Computed values

| Crystal | Symmetry | Functional | Remark | E_form [eV atom⁻¹] | experiment |
|---|---|---|---|---|---|
| Bi2K2RbCs3 | P3m1 | r²SCAN | - | -0.51 | - |
| Sn3Zr5 | P63/mcm | r2SCAN, corrected for spin-orbit coupling | - | -0.64 | formation enthalpy = -569.6 kJ/mol, or -0.7379 eV/atom (direct synthesis calorimetry) |
| In2BaO4 | P6322 | PBEsol | - | -1.76 | - |
| La4SiO8 | Pnma | r²SCAN | - | -3.63 | - |
| 2D layered perovskite Cs3Sb2I9 | - | PBEsol | - | -0.90 | - |
| Cu5Pt6Pd | P2/m | r²SCAN | - | -0.13 | - |
| Sc3N2S | Immm | r²SCAN | - | -2.05 | - |
| FeReMn2B4 | Pm | PBEsol | - | -0.44 | - |
| RbLuF4 | Pmma | r²SCAN | - | -3.92 | - |
| TiCoAgCu | F-43m | LDA | doubtful: it includes the strain energy of another functional's geometry | 0.09 | - |
| ZnPtMnTi | I-4m2 | PBEsol | - | -0.41 | - |
| ZrMgLi2Te4 | P2/m | r2SCAN+rVV10 | - | -1.06 | - |
| AgAuTi4 | Cmmm | SevenNet-0 (machine-learned potential) | - | -0.28 | - |
| Ge2SnS2Te | P3m1 | PBEsol | - | -0.26 | - |
| Cr2TiV2O10 | Pc | r2SCAN+U | - | -2.50 | - |
| Pd12AuPb3 | P4/mmm | r²SCAN | - | -0.23 | - |
| ZnMn3 | P4/mmm | r²SCAN | - | -0.07 | - |
| Ti3Sr2O8 | C2/m | r²SCAN | - | -3.38 | - |
| RbPdNp2Se4 | Cmcm | r2SCAN+rVV10 | - | -1.52 | - |
| Sn2HfGeO8 | Pmmm | r2SCAN+rVV10 | - | -2.34 | - |
| Mn2K3Br2Cl5 | I4/mmm | r2SCAN+U+rVV10 | - | -1.87 | - |
| LuTaO4 | I41/a | r²SCAN | doubtful: two programs disagree under PBEsol | -3.51 | - |
| InTi2C MAX phase | - | LAK | - | -0.70 | - |
| Ga5In2As7 | R3m | PET-OMat-S+D3(BJ) (machine-learned potential) | - | -0.23 | - |